{"formula": "lanthanum vanadate", "sg": "P2/c, No. 13", "case": "at the lattice parameters of LaTaO₄", "xc": "DFT-r2SCAN", "average nearest-neighbor distance [angstrom]": 1.863, "average distance from the V site to its 6 nearest neighbors [angstrom]": 2.059}
{"formula": "KLYF", "sg": "P2₁/c, No. 14", "case": "(100) surface plane, terminated by KF over F", "xc": "DFT-r2SCAN", "filled surface-state position with respect to the VB maximum [eV]": 0.23, "isotropic surface stress f (tensile positive) [N/m]": 0.1}
{"formula": "c-boron arsenide", "case": "single point on the r2SCAN geometry", "xc": "DD-r²SCANH with spin-orbit coupling", "theoretical energy band gap [eV]": 1.81, "experiment": "band gap = 1.83 eV (zincblende, single crystal, UV-Vis transmission)"}
{"formula": "BaGa₂O₃S", "sg": "Imm2, No. 44", "xc": "DFT-r2SCAN", "distance to the convex hull [meV atom⁻¹]": 14, "cohesive energy [eV/atom]": 4.93, "theoretical density [g cm⁻³]": 4.85}
{"formula": "Ca4Co4BCSi2", "sg": "C2/m", "xc": "DFT-HSE06", "volume per atom [Å^3/atom]": 17.2}
{"formula": "C₂Hf₄InSn", "sg": "P6̄m2, No. 187", "xc": "DFT-r2SCAN", "DOS at the Fermi level (SOC included) [per eV per atom]": 0.31}
{"formula": "BaCaSn", "sg": "Pnma, No. 62", "case": "(101) surface plane", "xc": "DFT-r2SCAN", "surface ionization potential [eV]": 2.56}
{"formula": "B2PSb", "sg": "R3m", "case": "+1.5% biaxial strain in the (0001) plane", "xc": "DFT-PBEsol", "lowest zone-centre optic mode frequency (negative when imaginary) [cm⁻¹]": 145.9, "mean κ_lat (T = 300 K) [W/m-K]": 121.0, "κ_L perpendicular to c at 300 K [W/m-K]": 129.9, "c-axis lattice thermal conductivity at 300 K [W/m-K]": 103.2, "average lattice thermal conductivity of the isotopically pure crystal at 300 K [W/m-K]": 142.0}
{"formula": "CoSnF4", "sg": "P21", "xc": "r²SCAN+U+rVV10", "maximum atomic magnetic moment μ_max [Bohr magnetons]": 2.64, "J_s [T]": 0.00, "energetic preference for ferromagnetism over the lowest-lying alternative ordering [meV per magnetic atom]": -13}
{"formula": "1T-vanadium disulfide", "sg": "P3̄m1, No. 164", "xc": "rVV10", "volume per atom [Å^3/atom]": 17.7}
{"formula": "GeO₁₂Pb₂Se₄", "sg": "P2₁/c, No. 14", "xc": "DFT-r2SCAN", "average electron effective mass [m_0]": 1.20}
{"formula": "AlAuSrZn₂", "sg": "I4mm, No. 107", "xc": "DFT-r2SCAN", "stiffness coefficient c11 [GPa]": 108, "stiffness coefficient c12 [GPa]": 24.7, "stiffness coefficient c13 [GPa]": 60.9, "stiffness coefficient c33 [GPa]": 89.4, "stiffness coefficient c44 [GPa]": 25.5, "stiffness coefficient c66 [GPa]": 15.8}
{"formula": "CrPd₁₂Pt₃", "sg": "P4/mmm, No. 123", "xc": "DFT-r2SCAN", "Cr–Pd nearest-neighbor distance [angstrom]": 2.73, "shortest Pd–Pd bond length [angstrom]": 2.73, "Pd–Pt nearest-neighbor distance [angstrom]": 2.76}
{"formula": "alumohydrocalcite (CaAl₂(CO₃)₂(OH)₄·4H₂O)", "xc": "r²SCAN+rVV10", "energy separation between the two highest valence bands [eV]": 0.00}
{"formula": "ClO₄PV", "sg": "C2/c, No. 15", "xc": "r²SCAN+U", "average electron effective mass [m_0]": 3.30}
{"formula": "GeO₅PV", "sg": "P1̄, No. 2", "xc": "r²SCAN+U", "electric field gradient V_zz at Ge [×10²¹ V/m²]": -25.6, "η of the EFG at Ge": 0.15, "absolute value of eQV_zz/h at the germanium nucleus [MHz]": 121, "Ge NQR frequency ν_NQR (highest line) [MHz]": 20.2, "electric field gradient V_zz at V [×10²¹ V/m²]": -5.93, "η of the EFG at V": 0.25}
{"formula": "monolayer α-In2Se3 (octahedral In down) on WSi2(110)", "xc": "r²SCAN+rVV10", "remark": "the sheet didn't stay whole", "unrelaxed work of separation W_sep [J/m2]": 1.326, "interfacial separation d_int [angstrom]": 2.468, "WF of the contact [eV]": 4.289}
{"formula": "Br₄Gd₄Os", "sg": "C2/c, No. 15", "xc": "r²SCAN+rVV10", "unsigned on-site spin magnetic moment (Gd, w/ SOC) [Bohr magnetons]": 7.10}
{"formula": "MoNaO₈PuSe", "sg": "I4̄, No. 82", "xc": "DFT-r2SCAN", "electron DOS effective mass [m_0]": 1.4, "CB effective density of states at 300 K [per cm³]": 4.1e+19, "energy offset of the next same-spin conduction band [eV]": 0.31, "absolute energy difference between the majority- and minority-spin conduction band edges [eV]": 0.73, "hole effective mass m_p* [m_0]": 21, "density of states effective mass of holes [m_0]": 9.7}
{"formula": "KLiO2", "sg": "P21/m", "xc": "DFT-r2SCAN", "formation energy per atom [eV/atom]": -1.38}
{"formula": "CuRhZr₄", "sg": "I422, No. 97", "xc": "DFT-r2SCAN", "ρλ figure of merit along the worst transport axis [×10⁻¹⁶ Ω m²]": 16.6}
{"formula": "MgMnO₆Y₂", "sg": "C2/m, No. 12", "xc": "r²SCAN+U", "hole effective mass along the b axis [m_0]": 0.88, "m_h* at 7° from [101̄] [m_0]": 2.8, "hole effective mass m_h* at 27° from the (001) normal [m_0]": 10}
{"formula": "Hf2PdCu3", "sg": "P4mm", "xc": "DFT-PBEsol", "ρ(300 K) [μΩ cm]": 30.8}
{"formula": "SrThBr6", "sg": "Pmma", "case": "holes", "xc": "r²SCAN with spin–orbit coupling", "Seebeck coefficient at 300 K and a carrier concentration of 1e+18 cm⁻³ [μV K⁻¹]": 558, "Seebeck coefficient at 300 K and a carrier concentration of 1e+19 cm⁻³ [μV K⁻¹]": 362, "Seebeck coefficient at 300 K and a carrier concentration of 1e+20 cm⁻³ [μV K⁻¹]": 183, "Seebeck coefficient at 300 K and a carrier concentration of 1e+21 cm⁻³ [μV K⁻¹]": 60}
{"formula": "ordered Mg₀.₅Zn₀.₅Te", "sg": "Pna2₁, No. 33", "case": "(100) surface plane, 11.4 Å thick layer", "xc": "r²SCAN+D3(BJ)+SOC", "surface ionization potential [eV]": 5.60}
{"formula": "CdMnS₂", "sg": "Cm, No. 8", "case": "under biaxial strain of -1% in the (100) plane", "xc": "MACE-MPA-0 (machine-learned potential)", "volume per atom [Å^3/atom]": 24.0}
{"formula": "Cr₂K₂MnS₆", "sg": "Cm, No. 8", "case": "temperature: 300", "xc": "Boltzmann equation in r²SCAN", "mean relative spectral width of the phonon modes at 300 K from Boltzmann transport theory at the r²SCAN level [%]": 1.21, "fractional contribution of intermode tunnelling to κ_ph at T = 300 K from the phonon Boltzmann equation in r2SCAN [%]": 5.77}
{"formula": "Mg₄S₄SeTeZn₂", "sg": "Cm, No. 8", "case": "applied [001]–[010] shear of +1.5%", "xc": "DFT-HSE06", "theoretical energy band gap [eV]": 3.51}
{"formula": "NbV₅", "sg": "P3̄m1, No. 164", "xc": "DFT-PBEsol", "volume per atom [Å^3/atom]": 13.8}
{"formula": "Au2CuPS4", "sg": "I-4", "xc": "DFT-PBEsol", "lowest zone-centre optic mode frequency (negative when imaginary) [cm⁻¹]": -27.64}
{"formula": "K₂Se₅Sn₂", "sg": "C2/c, No. 15", "xc": "r²SCAN+rVV10", "stiffness coefficient c11 [GPa]": 37.3, "stiffness coefficient c12 [GPa]": 18.1, "stiffness coefficient c13 [GPa]": 24.5, "stiffness coefficient c22 [GPa]": 29.8, "stiffness coefficient c23 [GPa]": 18.0, "stiffness coefficient c33 [GPa]": 54.3}
{"formula": "CaFeO₁₂P₃Ti", "sg": "R3c, No. 161", "xc": "r²SCAN+U", "volume per atom [Å^3/atom]": 12.8}